Computed values

According to DFT-r2SCAN, BiMg₂ScO₆ (R3, rhombohedral) (T/K = 300) has a median mean free path (MFP) of heat-conducting phonons of 91 nm, a median vg (heat carriers) of 3.6 km/s and a median heat-carrier lifetime of 20 ps.

At the r2SCAN with HSE06 band edges level, calcium-site lithium in Ca₂Ti₃O₈ (C2/m, monoclinic) (in the growth limit that most favours this defect) shows a midgap formation energy of 0.85 eV.

According to PET-OMat-S (machine-learned potential), MgCd₃Se₂Te₂ (Cmm2, orthorhombic) has a cell volume per atom of 32 Å³/atom.

At the DFT-r2SCAN level, CaZn₂Sn₂ (C2/m, monoclinic) shows a modulus of the zinc nuclear quadrupole coupling e²Qq/h of 6.87 MHz, a highest pure quadrupole resonance frequency of zinc of 1.84 MHz, a Vzz at the Sn nucleus of 10.8 ×10²¹ V/m² and an asymmetry parameter of the electric field gradient at Sn of 0.68.

At the r2SCAN+rVV10 level, C₅H₇CdCl₂N₃O₃ (P1̄, triclinic) shows a dNN(O–H) of 0.97 Å, a dNN(N–H) of 1.02 Å, a dNN(C–H) of 1.08 Å, a dNN(C–O) of 1.26 Å, a dNN(C–N) of 1.32 Å and a dNN(Cd–O) of 2.29 Å.

According to DFT (LDA), elemental lithium (I4/mmm, tetragonal) has a cell volume per atom of 19 Å³/atom. Experimentally, Li (Im-3m) has a volume of 21.63 Å³/atom (293 K, diffraction).

According to DFT-r2SCAN, CaMgGa₂Al (I4̄m2, tetragonal) has a cell volume per atom of 21 Å³/atom.

At the DFT-PBEsol level, YTeH (P63/mmc) shows a lowest zone-center optical phonon frequency (negative if imaginary) of 97.62 cm-1, an average high-frequency dielectric constant of 10.81 and a directionally averaged long-wavelength refractive index of 3.287.

At the DFT-r2SCAN level, Ni₄Ga₃Si (R3, rhombohedral) shows an unscreened plasma energy of the conduction electrons of 4.20 eV, a ħω of the lowest plasmon of 18.16 eV, a fraction of incident sunlight absorbed by an opaque specimen of 46 %, a VLT (10 nm film) of 21 %, a spectral extent of optical hyperbolicity of 0.00 eV and an average imaginary part of the interband relative permittivity (800–2500 nm) of 24.

According to r2SCAN+rVV10, Y₄CAs (C2/c, monoclinic) has a cell volume per atom of 26 Å³/atom.

At the r2SCAN+U level, La₄Co₃RuO₁₂ (P1̄, triclinic) shows a mh at 5° to the (100) plane normal of 1.1 m₀, a hole mass mh at 5° off the b-axis of 1.2 m₀ and a hole effective mass along c of 13 m₀.

According to r2SCAN+rVV10, amorphous Hf79Mg16La5 oxide (remark: a learned potential made the glass; this method failed its lab check; its conductivities tend to be low) has a κ at 300 K in the Allen-Feldman model of 0.829 W/m-K and a thermal diffusivity κ/(ρc) at 300 K of 0.326 mm²/s.

At the r2SCAN+rVV10 level, hexagonal Cd(0001) on cubic Be₂C(111) shows a minimum atom–atom distance between film and substrate of 2.83 Å and an interfacial dipole shift of 0.775 eV.

According to DFT-r2SCAN, monazite-type neodymium orthoarsenate (remark: 4f moments left out) has a magnetic moment of 0.0 μ_B/atom.

At the r2SCAN with HSE06 band edges level, a lanthanum-site vacancy in La₃ONS₂ (C2/m, monoclinic) (on the 4i (0.2, 0, 0.67) site) shows an emission FWHM at 300 K for electron capture in charge state -2 of 0.52 eV.

At the DFT-r2SCAN level, a pair made of germanium-site silicon and an oxygen-site vacancy in hexagonal germanium(IV) oxide (remark: Si_Ge–v_O(+2) may not be converged) shows a (2+/0) charge transition level above the VBM of 2.09 eV.